First-principles data

Sc4CuC2Bi in P-6m2 by r2SCAN meta-GGA -> ρλ figure of merit along the worst transport axis 253 ×10⁻¹⁶ Ω m², transport spin polarisation -2 %
HfRh in Pm$\bar{3}$m by GGA-PBEsol -> volume 16.9 Å³ per atom [experimental value: volume 16.80 Å³/atom (diffraction)]
Cr$_3$Mo$_3$Si$_2$ in R$\bar{3}$, uniaxial strain ε = +2% along [1$\bar{1}$00] by r2SCAN meta-GGA -> near-Fermi-level density of states (DOS, window half-width ≈ 0.4 eV) 0.602 states/eV per atom, E$_{strain}$ 5.348 meV atom⁻¹, uniaxial stress (tension positive) 6.598 GPa
Zr$_3$Rh$_2$Ga$_4$ in P$\bar{6}$ by r2SCAN meta-GGA -> calculated band-gap energy 0.00 eV
ordered BaSe$_{0.2}$S$_{0.8}$ in Immm by r²SCAN+rVV10 -> main component V$_{zz}$ of the EFG tensor at Se -1.22 ×10²¹ V/m², asymmetry parameter η of the Se EFG tensor 0.77
La$_3$Zn$_2$(1 0 1) in I4/mmm, 7.3 Å thick by GGA-PBEsol (remark: doubtful: this method may have relaxed the cell to another structure than the given one) -> work function 3.37 eV
Ca$_2$VN$_3$ in Cmc2$_1$ by r2SCAN meta-GGA -> elastic constant C$_{44}$ 71.2 GPa, elastic constant C$_{55}$ 64.0 GPa, elastic constant C$_{66}$ 25.2 GPa
Sr$_3$Ta$_2$MoO$_9$ in P$\bar{3}$m1 by HSE06 hybrid DFT -> calculated single-spin-channel band gap 2.04 eV
CsSrPSe$_4$ in P2$_1$/m by r²SCAN+rVV10 shifted to the HSE06 gap -> calculated absorption onset energy minus bandgap 0.45 eV, direct-transition absorption onset at α = 10 × 10⁴ cm⁻¹ 3.53 eV, α at 589 nm (direct transitions only) 0.00 per μm, ideal solar cell efficiency for a 0.5 μm thick absorber with direct absorption only 5.2 %
Ca5V3O12 in Pnma by r2SCAN meta-GGA -> formation energy from the elements -3.09 eV/atom
ThPd2Si2 in I4/mmm by PBEsol+SOC -> rms electron speed at E$_F$ 0.58 ×10⁶ m/s, ω$_{log}$ 15 meV, ħω̄_2 21 meV, product λ⟨ω²⟩ of electron-phonon coupling strength and mean-square phonon energy 160 meV², phonon energy at which the cumulative electron-phonon coupling λ(ω) reaches half its total 13 meV, maximum phonon energy 52 meV
Zn$_6$TiO$_8$ in Fm$\bar{3}$m by LDA+U -> hole conductivity effective mass (directional harmonic mean) 0.849 m₀, Hill-averaged shear modulus G$_H$ 69.30 GPa, modulus of elasticity (Hill average) 183.7 GPa, second-order elastic constant C$_{11}$ 248.9 GPa, second-order elastic constant C$_{12}$ 138.9 GPa
VW$_2$B$_2$ in P4/mbm by GGA-PBEsol -> near-Fermi-level density of states (DOS, window half-width ≈ 0.2 eV) 0.482 states/eV per atom, Hill-averaged shear modulus G$_H$ 222.6 GPa, modulus of elasticity (Hill average) 546.6 GPa, second-order elastic constant C$_{11}$ 628.9 GPa, second-order elastic constant C$_{12}$ 161.8 GPa, second-order elastic constant C$_{13}$ 208.9 GPa
alpha-SnSe in Pnma, +1.6% uniaxial strain along [100] by HSE06 hybrid DFT -> calculated band-gap energy 1.02 eV [experimental value: unstrained SnSe (Pnma): band gap 0.9 eV (indirect)]
YAgAu$_2$Ga$_2$ in P$\bar{3}$m1 by r2SCAN meta-GGA -> number of 4d electrons per yttrium atom in filled states 2.1, occupied Y 4d band center relative to the Fermi level -2.77 eV, number of 4d electrons per silver atom in filled states 9.8, occupied Ag 4d band center relative to the Fermi level -5.10 eV, number of 5d electrons per gold atom in filled states 9.5, occupied Au 5d band center relative to the Fermi level -5.30 eV
β-indium monoselenide by AMSET without the carriers' screening of phonons (r²SCAN's bands fitted to HSE06's, with spin-orbit coupling) -> Fröhlich scattering fraction for electrons in the impurity-free crystal at 600 K 95 %, ratio of the maximum n-type power factor along the best axis to the worst-axis power factor at the same carrier concentration (AMSET, 600 K) 1.3, peak n-type thermoelectric power factor S²σ at 600 K along the most favorable axis, from AMSET 6.4 μW/(cm K²), electrical conductivity σ calculated with AMSET for 10¹⁹ cm⁻³ electron doping at 600 K 251 S/cm, μ$_e$ (n = 10¹⁹ cm⁻³, 600 K, AMSET) 157 cm² V⁻¹ s⁻¹